Computed values

We ran mBEEF on W₃VSi₂C₆ [P3m1, No. 156] (under 2.5 GPa) and found that its volume is 11.5 Å³ per atom.

We ran r2SCAN meta-GGA on Ca₃Pd₂Al₃ [Pnma, No. 62] and found that its volume is 22.7 Å³ per atom.

Experimentally, MoAl5 (P6322) has a volume of 15.43 Å³/atom (diffraction). We ran HSE06 hybrid DFT on MoAl₅ [P6₃22, No. 182] and found that its volume is 15.2 Å³ per atom.

We ran r²SCAN+rVV10 on ZnInPTe [P3m1, No. 156] and found that its volume is 26.8 Å³ per atom.

When Sr₂ZrTiO₆ [C2/m, No. 12] is calculated with r2SCAN meta-GGA, the volume is 12.9 Å³ per atom.

When Pt3Cu5 [R-3m] is calculated with optB88-vdW, the volume is 13.6 Å³ per atom.

We ran r2SCAN meta-GGA on Cu₈In [P3̄1m, No. 162] and found that its volume is 12.5 Å³ per atom.

When HgCd₄Te₅ [R3m, No. 160] is calculated with HSE06+D3, the volume is 33.5 Å³ per atom.

We ran r2SCAN meta-GGA on Ti₃BTe [P2₁/m, No. 11] and found that its volume is 15.3 Å³ per atom.

Experimentally, KLuW2O8 (C2/c) has a volume of 12.85 Å³/atom (293 K, diffraction). When monoclinic KLuW is calculated with revPBE+D3, the volume is 13.1 Å³ per atom.

When HfZr₂O₃ [P6̄2m, No. 189] is calculated with r2SCAN meta-GGA, the volume is 12.7 Å³ per atom.

When MgSnSe₂ [P4/nmm, No. 129] is calculated with r2SCAN meta-GGA, the volume is 24.4 Å³ per atom.

We ran r2SCAN meta-GGA on RaPbSn [P3m1, No. 156] and found that its volume is 39.4 Å³ per atom.

We ran r2SCAN meta-GGA on K₃Ti₂ON₃ [Pnma, No. 62] and found that its volume is 19.0 Å³ per atom.

We ran DFT (PBEsol) on Pt₂CuZn₅ [I4/mmm, No. 139] and found that its volume is 13.5 Å³ per atom.

We ran r2SCAN meta-GGA on V₂Ni₄Pt₃ [P1̄, No. 2] and found that its volume is 12.6 Å³ per atom.

We ran r2SCAN meta-GGA on ScAgZn₁₀ [Pmmm, No. 47] and found that its volume is 15.6 Å³ per atom.

We ran HSE06 hybrid DFT on Ti₃VC₂Ga₂ [P3m1, No. 156] and found that its volume is 13.0 Å³ per atom.

Experiment gives NH4BeF3 (Pc) a volume of 9.49 Å³/atom (diffraction). When ammonium trifluoroberyllate [P2₁/c, No. 14] is calculated with r²SCAN+rVV10, the volume is 8.8 Å³ per atom.

We ran DFT (PBEsol) on Al2CO [R-3m] and found that its volume is 9.9 Å³ per atom.

Experimentally, CrS (P63/mmc) has a volume of 14.81 Å³/atom (diffraction). When chromium monosulfide [P6₃/mmc, No. 194] is calculated with HSE06 hybrid DFT (remark: not the ground state), the volume is 16.7 Å³ per atom.

We ran r²SCAN+D3(BJ) on SbH [Aem2] and found that its volume is 20.5 Å³ per atom.

When Ce₂YNi₂Si₂ [R3̄m, No. 166] is calculated with r2SCAN meta-GGA, the volume is 18.6 Å³ per atom.

We ran r2SCAN meta-GGA on TiMnAu₆ [C2/m, No. 12] and found that its volume is 17.0 Å³ per atom.

When AlBP2 [P-4m2] is calculated with DFT (PBEsol), the volume is 15.7 Å³ per atom.

When cadmium carbodiimide [R3̄m, No. 166] is calculated with DFT-LDA, the volume is 8.6 Å³ per atom.

In experiments on LiSbO3 (Pnna), the volume is 10.78 Å³/atom (diffraction). When lithium metaantimonate [R3̄c, No. 167] is calculated with r2SCAN meta-GGA, the volume is 10.4 Å³ per atom.

When Mn5In [Cmmm] is calculated with DFT (PBEsol), the volume is 12.3 Å³ per atom.

When EuNi₂Ga₃ [Cmcm, No. 63] is calculated with r2SCAN meta-GGA, the volume is 16.4 Å³ per atom.

When MgCoGe [P4/nmm, No. 129] is calculated with r2SCAN meta-GGA, the volume is 15.2 Å³ per atom.

When Ag₂GeSTe₂ [Cmc2₁, No. 36] is calculated with PET-OMAD-S (machine-learned potential), the volume is 26.9 Å³ per atom.

When FeSbTe [P2/m, No. 10] is calculated with r2SCAN meta-GGA, the volume is 22.1 Å³ per atom.